| formula | space group | system | functional | result | experiment |
|---|---|---|---|---|---|
| MgHfN2 | I41/amd | - | DFT-HSE06 | calculated E_g^dir 1.78 eV; calculated electronic band gap E_g with SOC included 1.72 eV | - |
| RuO3 | Ama2 | - | r²SCAN+rVV10 | calculated E_g^dir 0.71 eV | - |
| Li2AgAsS4 | I-42m | - | DFT-HSE06 | calculated E_g^dir 2.96 eV | - |
| BaGa2Te2Se2 | Cccm | - | DFT-HSE06 | calculated E_g^dir 1.92 eV; calculated electronic band gap E_g with SOC included 1.69 eV; calculated minimum direct band gap with spin-orbit coupling 1.86 eV | - |
| Tl2WBr8 | C2/m | - | r²SCAN+rVV10 | calculated E_g^dir 0.07 eV; calculated electronic band gap E_g with SOC included 0.00 eV | - |
| C16H14N2O5 | P-1 | - | r²SCAN+rVV10 | calculated E_g^dir 1.18 eV | - |
| Ag32O16N15HS8 | P1 | - | r²SCANh | calculated E_g^dir 1.75 eV; volumetric mass density 6.39 g/cm³ | - |
| KLiSn2Cl6 | P1 | - | DFT-HSE06 | calculated E_g^dir 3.97 eV; calculated electronic band gap E_g with SOC included 3.93 eV; calculated minimum direct band gap with spin-orbit coupling 3.93 eV | - |
| LaAmCl6 | P-6 | - | r²SCAN+rVV10 | calculated E_g^dir 0.57 eV; calculated electronic band gap E_g with SOC included 0.38 eV | - |
| K2VO2F3 | Pnma | - | DFT-HSE06 | calculated E_g^dir 4.80 eV; calculated electronic band gap E_g with SOC included 4.80 eV | - |
| SrRhF5 | C2/c | - | DFT-HSE06 | calculated E_g^dir 2.96 eV; calculated electronic band gap E_g with SOC included 2.93 eV | - |
| Br | Cmce | - | r²SCAN+rVV10 | calculated E_g^dir 1.66 eV | - |
| Rb2TiP2 | Ibam | - | r²SCAN+rVV10 | calculated E_g^dir 0.64 eV | - |
| Zn3As2 | P42/nmc | on the r2SCAN structure | DD-r²SCANH | calculated E_g^dir 0.55 eV | Zn3As2 (I41/acd): band gap = 1.0 eV |
| leningradite (PbCu3V2O8Cl2) | - | - | DFT-r2SCAN | calculated E_g^dir 0.97 eV; calculated electronic band gap E_g with SOC included 0.93 eV | - |
| V3O3(PO4) | R3m | - | DFT-HSE06 | calculated E_g^dir 2.96 eV | - |
| Cs2Rb2V2O7 | C2/m | - | DFT-HSE06 | calculated E_g^dir 5.24 eV; calculated electronic band gap E_g with SOC included 5.13 eV | - |
| Na2MgNb4O8 | P2/c | - | DFT-HSE06 | calculated E_g^dir 2.44 eV; volumetric mass density 5.78 g/cm³; energy above the lowest-energy combination of other phases 3 meV atom⁻¹ | - |
| Pb3Bi2Se6 | R-3m | - | DFT-HSE06 | calculated E_g^dir 0.87 eV; calculated electronic band gap E_g with SOC included 0.27 eV; calculated minimum direct band gap with spin-orbit coupling 0.27 eV | - |
| Rb3AsBr6 | P21/c | - | DFT-HSE06 | calculated E_g^dir 3.93 eV; calculated electronic band gap E_g with SOC included 3.77 eV | - |
| Cr2P2O7 | C2/m | - | r²SCAN+U | calculated E_g^dir 2.36 eV | - |
| CsPb2NpCl8 | P-1 | - | DFT-HSE06 | calculated E_g^dir 2.87 eV | - |
| BeMoN2 | P63mc | - | DFT-HSE06 | calculated E_g^dir 2.37 eV; calculated electronic band gap E_g with SOC included 1.45 eV | - |
| ordered In0.125Ga0.875N | P3m1 | - | DFT-HSE06 | calculated E_g^dir 1.19 eV; volumetric mass density 6.21 g/cm³; energy above the lowest-energy combination of other phases 169 meV atom⁻¹ | - |